Formula; Space group; expt.; Method; Remark; E_form [eV per atom]
In4PNSb2; Amm2; -; PET-OMat-S (machine-learned potential); -; 0.1
Li2Y2US6 (lithium yttrium uranium sulfide); C2/m; -; r2SCAN; -; -2.0
EuZr4S8; R-3m; -; r2SCAN; -; -1.9
TiCo; Pnma; TiCo (Pm-3m): formation enthalpy = -82.6 kJ/mol (298 K, direct synthesis calorimetry); optB88-vdW; doubtful: it includes the strain energy of another functional's geometry; -0.4
zinc blende Ge0.5Si0.5; -; -; r²SCAN+rVV10; -; 0.0
Ir2CuSn; Fm-3m; -; PET-OMat-S (machine-learned potential); -; 0.0
YSbO3; R3m; -; PBEsol; -; -2.4
Pd6Te5Se; P-62m; -; r2SCAN; -; -0.3
vanadium(II) oxide; F-43m; VO (Fm-3m): formation enthalpy = -432 kJ/mol (298 K); RPA@r²SCAN; not the ground state; -1.7
Hf8CoRhZn2; I4/mmm; -; MACE-MPA-0 (machine-learned potential); -; -0.3
BaCr2VO6; Cmc21; -; r²SCAN+U; -; -2.6
SnGe2SeTe2; Cm; -; LDA; doubtful: it includes the strain energy of another functional's geometry; -0.2